Computed values

crystal, space group, system, expt., theory, remark, result
antiperovskite Ca3NSb, -, -, -, PET-OMat-S (machine-learned potential), without LO-TO splitting, highest zone-center phonon 310 cm-1
ZnTaN2, P-6m2, -, -, DFT (PBE), -, volume 10.9 Å³/atom
NaLi2NbO4, P3121, -, -, hybrid DFT (HSE06), -, magnetic moment 0.00 μB/atom
AgAu3Sc, "Cm, #8", -, -, "phonons alone in r²SCAN, at 300 K", -, mean free path of electrons at 300 K in r2SCAN 16.5 nm
CdBr2 (cadmium(II) bromide), "P-3m1, #164", -, "CdBr2 (R-3m): density 5192 kg/m³ (298 K), cohesive energy 2.27 eV per atom", r²SCAN+rVV10, -, density 5.25 g/cm³; energy above competing phases -110 meV/atom; cohesive energy 2.48 eV/atom
zinc-blende cobalt monoxide, -, start: HSE06, -, DFT (HSE06), -, band gap of the HSE06 run from which G0W0 starts 2.35 eV
Na3Ir(NO2)6 (sodium hexanitritoiridate(III)), "R-3m, #166", -, -, DFT (r2SCAN), -, "highest vibration at Γ, without the longitudinal shift 1492 cm⁻¹; frequency of the strongest infrared line 1460 cm⁻¹; share of the strongest infrared line in the strength of all 42 %; strength of the strongest infrared line 3543 km/mol per formula unit; strength per volume of all the infrared lines 31.59 km/mol per Å³"
Hg2CuTi-type AlMnTi2, -, "double counting: fixed, kelvin: 600", -, "PBEsol+DMFT at 600 K with a fixed double counting, paramagnetic", -, paramagnet's gap by DMFT 0.0 eV; paramagnet's largest lasting local moment along one axis by DMFT 0.6 μB; largest instantaneous local moment along one axis by DMFT 2.26 μB
GaP (gallium(III) phosphide), -, -, "smallest direct gap 2.88 eV (0 K, optical absorption)", hybrid DFT (HSE06), -, calculated smallest direct gap 2.707 eV
BeO (beryllia), "F-43m, #216", -, BeO (P63mc): thermal conductivity 270 W/(m K) (substrate ceramic), PET-OMAD-S (machine-learned potential), -, mean lattice thermal conductivity at 300 K 389.5 W/(m K); mean lattice thermal conductivity at 300 K with a single isotope of each element 398.7 W/(m K)
A-type lanthanum(III) oxide, -, pressurized to 4 GPa, -, PET-OMAD-S (machine-learned potential), doubtful: it relaxed to a cell whose proportions differ from the given one's by over 8%, lowest optical phonon at the zone centre (negative if imaginary) 115.1 cm⁻¹
B3 aluminium phosphide, -, uniaxially strained by -1% along [111], "unstrained AlP (F-43m): a = 5.467 Å; unstrained AlP (cubic, F-43m): density 2.4 g/cm³ (300 K)", DFT (PBEsol), -, lattice constant a 5.459 Å; density 2.367 g/cm³; mean distance to the nearest neighbour 2.357 Å; shortest distance from Al to its first shell of neighbours 2.357 Å; longest distance from Al to its first shell of neighbours 2.366 Å; mean transverse strain 0.222 %